Within r2SCAN + spin-orbit coupling, CoNi6Rh in P4/mmm, #123 is found to have an orbital moments (spins along c, Co) of 0.077 μB and an orbital moments (spins along a, Co) of 0.079 μB. LiCuI2 in I-42d was studied in r2SCAN+rVV10 shifted to the HSE06 gap, where its onset of direct absorption at 1 per μm equals 3.85 eV, its calculated onset above band gap equals 0.06 eV, its onset of direct absorption at 10 per μm equals 4.80 eV, its direct absorption at 589 nm equals 0.00 per μm and its efficiency of an ideal solar cell 0.5 μm thick by direct absorption equals 0.2 %. MgPt2In in I4/mmm (-1.5% biaxial strain in the (001) plane) was studied in DFT-r2SCAN (remark: without LO-TO splitting), where its top optical phonon equals 296 cm-1. Within HISS+SOC, Ti3TaCd2C2 in P3m1, #156 is found to have a volume of 14.8 Å³/atom. Within DFT-r2SCAN, V2Pd9Sn in P4/mmm, #123 is found to have a states at Fermi level with spin-orbit coupling of 0.40 per eV per atom. In4SnTe3 in I4/mcm, #140 was studied in r2SCAN+rVV10, where its mean Bader charge (In) equals 0.42 e, its mean Bader charge (Sn) equals 0.63 e and its mean Bader charge (Te) equals -0.78 e. Within DFT-r2SCAN, CaAg2MgCl6 in R3, #146 is found to have an electron density of states mass of 0.41 m_e, an effective density of conduction states at 300 K of 6.5e+18 per cm³, a distance to the next conduction band of 1.79 eV, a hole mass of 4.6 m_e, a hole density of states mass of 10 m_e and an effective density of valence states at 300 K of 8.3e+20 per cm³. Within r2SCAN + spin-orbit coupling, ScNi5 in P6/mmm is found to have a magnetic anisotropy constant of 0.27 MJ/m³, a magnetic anisotropy energy of 0.026 meV per magnetic atom, a magnetic anisotropy field of 2.4 T, a magnetic hardness parameter of 2.07, a bound on the energy product of 16 kJ/m³ and a spin magnetisation of 0.28 T. Within r2SCAN+D3(BJ), MAX-phase Ti2GaN (+0.75% axial strain in the [0001] direction) is found to have a volume of 12.7 Å³/atom. Within r2SCAN+rVV10, La4GeSbS2 in P2/m is found to have a reflectance (450 nm) of 33 %, a reflectance (550 nm) of 30 %, a reflectance (633 nm) of 29 % and a reflectance (650 nm) of 29 %. Within r2SCAN+rVV10, AgZn2AlTe4 in I-42m, #121 is found to have a shear modulus of 21 GPa and a Young's modulus of 55 GPa. Within DFT-PBEsol, Li_i[0] in Cd2SSe in Pm, #6 (supercell size: 24 atoms, reference: pure elements) is found to have a defect formation energy of -0.42 eV. Within DFT-r2SCAN, CaMg2Sn2 in P4/nmm, #129 is found to have a nearest neighbours (Mg–Sn) of 2.70 Å and a nearest neighbours (Ca–Sn) of 3.57 Å. Sc4Mn4Si7 in I4/mmm was studied in DFT-r2SCAN, where its energy of formation equals -0.61 eV/atom. Within DFT-r2SCAN, ZrCuZn2 in Cmcm, #63 is found to have an interband ε2 (3 eV) of 11 and an interband ε2 (5 eV) of 10. Within r2SCAN + spin-orbit coupling, Cu2HgGeTe2Se2 in C2 (remark: The undoped crystal's own electrons and holes change the coefficient by 10 μV/K or more up to 10¹⁹ per cm³ at 300 K, up to 10²⁰ at 600 K and up to 10²⁰ at 900 K, and the second set's often at heavier doping and lower temperature too. Those values, of which some even have their sign reversed, hang on the overlap, and on giving electrons and holes the same relaxation time. r2SCAN can close a real gap. HSE06 gives these bands a gap of 0.34 eV) is found to have a undoped conductivity over relaxation time (300 K) of 1.6 ×10¹⁸ per Ω m s, a undoped conductivity over relaxation time (600 K) of 3.9 ×10¹⁸ per Ω m s and a undoped conductivity over relaxation time (900 K) of 7.2 ×10¹⁸ per Ω m s. SnO in Pmn21 was studied in r2SCAN+rVV10, where its electron mass within layers equals 0.32 m_e, its electron density of states mass equals 0.68 m_e, its effective density of conduction states at 300 K equals 1.4e+19 per cm³, its distance to the next conduction band equals 1.33 eV, its hole mass equals 0.81 m_e and its hole mass within layers equals 1.3 m_e. Li2ZrWN4 in Pc was studied in DFT-r2SCAN, where its hydrostatic piezoelectric coefficient equals 9.9 pC/N, its largest piezoelectric shear coefficient equals 34.9 pC/N and its largest coupling of a shear thickness vibration equals 20.9 %. calcite-type ScBO3 in R-3c, #167 (gap: G0W0) was studied in G0W0@r2SCAN, where its calculated least direct gap by G0W0, before the exciton equals 7.59 eV. In experiments on NpCl3 (P63/m), the density is 5.58 g/cm³ (given as specific gravity). Within r2SCAN+rVV10, NpCl3 in P6_3/m, #176 is found to have a shear modulus of 21.9 GPa, a Young's modulus of 55.8 GPa, a Poisson ratio of 0.28, a density of 5.65 g/cm³, a hydrostatic bulk modulus of 40.2 GPa and a universal anisotropy index of 0.70. Experiment gives ScNi (Pm-3m) a volume of 15.94 Å³/atom (diffraction). Within DFT-PBEsol, ScNi in Pm-3m is found to have a volume of 15.2 Å³/atom. Within DFT-r2SCAN, CoIr8 in I4/mmm, #139 (remark: metallic, and in good metals electrons carry most of the heat) is found to have a bulk over shear modulus of 1.64, a longitudinal sound speed of 5.47 km/s, a transverse sound speed of 3.18 km/s, a mean sound speed of 3.52 km/s, a Debye temperature of 436 K and a minimum lattice thermal conductivity of 1.1 W/(m K). Pt3Ge2 in Cmcm, #63 was studied in TM, where its density of states within about 0.4 eV of the Fermi level equals 0.389 states/eV per atom. the Ti5Ga3O(21-32) surface in P6_3/mcm, #193 was studied in DFT-r2SCAN, where its work function equals 3.79 eV.